Calculated properties

formula & space group & system & method & result & observed \\
\hline
InSb & - & (110) film, about 9 Å thick, with As for the outermost Sb & HSE06@PBE & theoretical band gap 1.08 eV & - \\
Y2PuRu & P4/mmm & - & DFT-PBE & net magnetic moment 0.00 μB/atom & - \\
Pd2BaSi2 & I4/mmm & - & r2SCAN, from the optical spectrum & plasma energy of the free electrons 5.13 eV & - \\
Lu & P63/mmc & -1% uniaxial strain along [0001] & DFT (r2SCAN) & resistivity from phonons at 300 K (in the basal plane) 68.44 μΩ cm; resistivity from phonons at 300 K (along c) 29.86 μΩ cm; electron-phonon coupling constant λ 0.635; electrons' mean free path at 300 K 2.401 nm & unstrained Lu (P63/mmc): resistivity 76.6 μΩ cm (in the basal plane, 295 K, handbook value), resistivity 34.7 μΩ cm (along c, 295 K, handbook value), electron–phonon coupling constant 0.31 \\
cubic BN & - & - & hybrid DFT (HSE06) & theoretical smallest direct gap 10.55 eV & BN (hexagonal layered, P63/mmc): smallest direct gap 6.36 eV (film, 300 K, photocurrent excitation spectroscopy) \\
Na2HI & P4/mmm & - & DFT (LDA) & mean electron effective mass 0.38 m_e & - \\
NbO2F & Amm2 & - & r2SCAN+D4 & density 3.88 g/cm³ & NbO2F (Pm-3m): density 4 g/cm³ \\
MnCsO2 & I41/amd & - & r2SCAN+U & volume 20.0 Å³/atom & - \\